r2SCAN predicts that chalcopyrite CuGaSe₂ has a thermal expansion coefficient along the a axis at 300 K of 10.8 10⁻⁶/K, an axial thermal expansivity (1/b)(db/dT) at 300 K of 10.8 10⁻⁶/K and a c-axis CTE at 300 K of 7.6 10⁻⁶/K. Measurements on CuGaSe2 (I-42d) find a linear thermal expansion coefficient of 13.1 10⁻⁶/K (in the basal plane, 295 K) and a linear thermal expansion coefficient of 5.2 10⁻⁶/K (along c, 295 K).

r2SCAN predicts that the tin phosphide Sn₄P₃ (space group R3̄m, #166) has a thermal expansion coefficient along the a axis at 300 K of 15.3 10⁻⁶/K, an axial thermal expansivity (1/b)(db/dT) at 300 K of 15.3 10⁻⁶/K and a c-axis CTE at 300 K of 23.0 10⁻⁶/K.

r2SCAN gives the copper niobium oxide CuNb₂O₆ (space group Pbcn, #60) a thermal expansion coefficient along the a axis at 300 K of 8.1 10⁻⁶/K, an axial thermal expansivity (1/b)(db/dT) at 300 K of 2.5 10⁻⁶/K and a c-axis CTE at 300 K of 8.5 10⁻⁶/K.

r2SCAN+U predicts that Mn3O4 (space group I41/amd) has a thermal expansion coefficient along the a axis at 300 K of 1.9 10⁻⁶/K, an axial thermal expansivity (1/b)(db/dT) at 300 K of 1.9 10⁻⁶/K and a c-axis CTE at 300 K of 17.5 10⁻⁶/K. As measured, Mn3O4 (I41/amd) has a linear thermal expansion coefficient of 8.8 10⁻⁶/K (298 to 1073 K).